{"compound": "AgCsNpS₃", "space_group": "No. 63", "system": "(001)-plane biaxial strain: +3.6%", "method": "GGA-PBEsol", "unit cell dimension a [angstrom]": 4.197, "b-axis lattice constant [angstrom]": 15.64, "unit-cell parameter c [angstrom]": 10.17, "volumetric mass density [g/cm^3]": 5.710, "average nearest-neighbour interatomic distance [angstrom]": 2.684, "minimum first-shell coordination distance d_min of Ag [angstrom]": 2.442, "measured": "AgCsNpS3 (Cmcm): a = 4.077, b = 15.144, c = 10.441 Å (100 K, diffraction, on the paper's own axes)"}
{"compound": "MoSi2-type Hf2Cu", "space_group": "I4/mmm", "method": "DFT-LDA", "unit cell dimension a [angstrom]": 3.107, "unit-cell parameter c [angstrom]": 10.853, "measured": "a = 3.164, c = 11.153 Å (C11b)"}
{"compound": "LiO₈V₃", "space_group": "No. 11", "method": "MS2", "unit cell dimension a [angstrom]": 6.695, "b-axis lattice constant [angstrom]": 3.556, "unit-cell parameter c [angstrom]": 11.705, "unit cell parameter beta [deg]": 104.66}
{"compound": "β-NOTa", "space_group": "No. 14", "system": "(001)-plane biaxial strain: +1%", "method": "r²SCAN", "unit cell dimension a [angstrom]": 5.021, "b-axis lattice constant [angstrom]": 5.086, "unit-cell parameter c [angstrom]": 5.156, "volumetric mass density [g/cm^3]": 10.81, "average nearest-neighbour interatomic distance [angstrom]": 2.039, "minimum first-shell coordination distance d_min of Ta [angstrom]": 2.027, "measured": "NOTa (baddeleyite (monoclinic), P21/c): a = 4.967, b = 5.035, c = 5.183 Å (300 K, powder XRD, on the paper's own axes)"}